Computed values

Q: What does HSE06 + SOC give for conduction electrons in triclinic Ca2P2O7·2H2O?
A: The Seebeck coefficient at 900 K (doping 1e+18 per cm³) is -557 μV/K, the Seebeck coefficient at 900 K (doping 1e+19 per cm³) is -360 μV/K and the Seebeck coefficient at 900 K (doping 1e+20 per cm³) is -174 μV/K.

Q: What does r²SCAN give for LuGaO3 (P6_3cm)?
A: The shear modulus is 87 GPa and the Young's modulus is 225 GPa.

Task: estimate the r²SCAN result for NiTeSe2 (R-3m).
Answer: computed band gap 0.00 eV

Task: estimate the DFT-LDA result for D022 TiAl3 (I4/mmm).
Answer: bulk modulus 116 GPa
Experiment gives it a bulk modulus of 97 GPa (ultrasonic pulse echo).

Q: What does MACE-MPA-0 (machine-learned potential) give for CuPTe3 (Cmc2_1)?
A: The volume is 27.1 Å³ per atom.

Q: What does HSE give for the (100) surface of In5P2As3 (C2) (9.5 Å film)?
A: The surface energy is 0.85 J/m².

Task: estimate the HSE result for Mg4SiS6 (Cc).
Answer: computed least direct gap 3.81 eV and computed band gap with spin-orbit coupling 3.81 eV

Q: What does r²SCAN give for Ta2Co3Al (P4/mmm)?
A: The formation energy is -0.20 eV per atom.

Task: estimate the r²SCAN result for a (001) slab of Sc3SbO7 (C222_1) (outermost layer 2 O, subsurface ScSb, from the bulk band edges).
Answer: surface ionization energy 6.72 eV

Q: What does r²SCAN give for Ba2Ir2As2N (P-1)?
A: The nearest neighbours (Ir–N) is 1.87 Å, the nearest neighbours (Ir–As) is 2.44 Å and the nearest neighbours (Ba–N) is 2.89 Å.

Task: estimate the r²SCAN result for Al2BiSb (I-42d).
Answer: shear modulus 29 GPa and Young's modulus 74 GPa

Q: What does r2SCAN+DMFT at 600 K give for Ni2TaO4 (P2/m) (double counting: following, bands: r2scan, kelvin: 600)?
A: The share of one kind of magnetic ion in the states at the poorer edge of the gap by DMFT is 36 %.

Q: What does r2SCAN+rVV10 give for the tetragonal CuGaTe2(110)/zinc-blende ZnTe(110) heterojunction?
A: The valence offset (film less substrate) is 0.56 eV.

Q: What does r2SCAN with hybrid band edges give for amorphous Be0.7Ta0.3O0.88N0.38 on 4H-SiC (remark: a learned potential made the glass; this method failed a lab check: barrier for electrons)?
A: The electron barrier is 0.131 eV.

Q: What does r²SCAN give for BaPdIn2Si (I4mm)?
A: The volume is 24.4 Å³ per atom.

Task: estimate the r2SCAN+rVV10 result for C3H6MoN2O6 (P2_1/m).
Answer: lattice constant a 7.343 Å, lattice constant b 6.635 Å, lattice constant c 8.361 Å, density 2.337 g/cm³, mean distance to the nearest neighbour 1.219 Å and β of the conventional cell 113.9 °

Q: What does DFT-LDA give for FeCo2PtN (P4/mmm) (+2% biaxial strain in the (001) plane)?
A: The volume is 10.7 Å³ per atom.

Task: estimate the r²SCAN result for Er(ClO4)3·H2O (P-1).
Answer: electron density of states mass 6.7 m_e, effective density of conduction states at 300 K 4.3e+20 per cm³, distance to the next conduction band 0.12 eV, hole density of states mass 27 m_e, effective density of valence states at 300 K 3.4e+21 per cm³ and distance to the next valence band 0.00 eV

Q: What does r²SCAN give for a neutral Ti vacancy in TiSn7O16 (Immm) (Ti-rich)?
A: The change of net moment is 0.0 μB.

Task: estimate the r²SCAN result for Zr2N2Po (C2/c).
Answer: density 7.18 g/cm³, energy above competing phases 32 meV/atom and cohesive energy 6.16 eV/atom

Task: estimate the r²SCAN result for EuPd3Al2 (P6/mmm).
Answer: formation energy -0.88 eV per atom

Task: estimate the SevenNet-l3i5 (machine-learned potential) result for Zr6RuIn2 (P-62m).
Answer: lowest optical phonon at the zone centre (negative if imaginary) 47.32 cm⁻¹

Q: What does r²SCAN give for TlCu(SeO4)2 (R-3)?
A: The electron mass (in the ab plane) is 4.0 m_e and the electron mass (along c) is 8.8 m_e.

Q: What does r2SCAN+rVV10 give for CsTlGeOS2 (C2/m)?
A: The computed band gap is 2.90 eV.

Q: What does r²SCAN give for In9B (P-1)?
A: The density is 6.95 g/cm³, the cohesive energy is 2.75 eV/atom and the states at Fermi level is 0.35 per eV per atom.

Task: estimate the r2SCAN+rVV10 result for 1T-CoSe2.
Answer: reflectance (450 nm) 50 %, reflectance (550 nm) 47 %, reflectance (633 nm) 50 % and reflectance (650 nm) 49 %

Q: What does r²SCAN give for ZrTa2C3 (Immm)?
A: The computed band gap is 0.00 eV.

Task: estimate the optB88-vdW result for AuAsTe (Cm).
Answer: lowest optical phonon at the zone centre (negative if imaginary) 50.31 cm⁻¹

Task: estimate the r2SCAN + SOC result for MgZrRuSn (F-43m).
Answer: r2SCAN gap with the coupling 1.05 eV

Q: What does r²SCAN give for Y2HfZrAs4 (P2/m)?
A: The quadrupole coupling size (Zr) is 6.85 MHz and the highest NQR line (Zr) is 2.05 MHz.

Task: estimate the HSE result for the point defect Ti_{i} in non-crystalline O0.6La0.2Al0.2 (remark: this method failed its lab check; a learned potential made the glass).
Answer: standard deviation over sites of the transition level above valence band (+3/0) 0.09 eV

Q: What does r²SCAN give for Ba2MgAu3Zn4 (P-4m2)?
A: The interband ε2 (0.5 eV) is 76, the interband ε2 (0.75 eV) is 48, the interband ε2 (1 eV) is 34, the interband ε2 (1.25 eV) is 28, the interband ε2 (1.5 eV) is 20 and the interband ε2 (2 eV) is 13.